LaMg<sub>2</sub>PN<sub>4</sub> (P3<sub>1</sub>21) was studied in an estimate of Ce³⁺'s light (r2SCAN+U ΔSCF and a learned potential's force constants, scaled to measurement), where its estimated Ce³⁺ 5d–4f photoluminescence (PL) energy equals 2.26 eV.

Within an estimate of Ce³⁺'s light (PBEsol ΔSCF and a learned potential's force constants, scaled to measurement), CaAlBO4 (Pnma) is found to have an estimated Ce³⁺ 5d–4f photoluminescence (PL) energy of 3.01 eV.

NaLi2SrCaPN4 (P21) (site: Sr) was studied in an estimate of Ce³⁺'s light (r2SCAN+U ΔSCF and a learned potential's force constants, scaled to measurement), where its estimated Ce³⁺ 5d–4f photoluminescence (PL) energy equals 2.16 eV.

Within an estimate of Ce³⁺'s light (PBEsol ΔSCF and a learned potential's force constants, scaled to measurement), La3Si6N11 (P4bm) is found to have an estimated Ce³⁺ 5d–4f photoluminescence (PL) energy of 2.31 eV.